Calculated properties

According to HSE06+D3, trigonal Bi2Mg3 has an isotropic shear modulus of 21.3 GPa, an isotropic Young's modulus of 55.5 GPa, an isotropic Poisson's ratio of 0.306, an elastic constant C11 of 78.2 GPa, an elastic constant C12 of 41.4 GPa and an elastic constant C13 of 25.5 GPa. In experiments on it, the shear modulus is 13.4 GPa (resonant ultrasound spectroscopy) and the Young's modulus is 36 GPa (by resonant ultrasound spectroscopy).

At the revPBE+D3 level, hexagonal AgGeYb (space group P-62m, no. 189) shows an isotropic shear modulus of 39.7 GPa, an isotropic Young's modulus of 102 GPa, an isotropic Poisson's ratio of 0.286, an elastic constant C11 of 121 GPa, an elastic constant C12 of 46.8 GPa and an elastic constant C13 of 67.4 GPa. Experimentally, it has a C11 of 61.8 GPa (ZrNiAl type, single crystal, 4.2 K, ultrasonic phase comparison).

According to SCAN, L12 Rh3Zr has an isotropic shear modulus of 128 GPa, an isotropic Young's modulus of 326 GPa, an isotropic Poisson's ratio of 0.272, an elastic constant C11 of 362 GPa, an elastic constant C12 of 177 GPa and an elastic constant C13 of 177 GPa.

According to revTPSS, AsGa has an isotropic shear modulus of 42.3 GPa, an isotropic Young's modulus of 105 GPa, an isotropic Poisson's ratio of 0.239, an elastic constant C11 of 106 GPa, an elastic constant C12 of 47.2 GPa and an elastic constant C13 of 47.2 GPa. As measured, it has a shear modulus of 48.7 GPa, a Young's modulus of 119 GPa (single crystal), a Poisson's ratio of 0.25, a C11 of 118.8 GPa (zinc blende) and a C12 of 53.2 GPa (zincblende, single crystal, pure).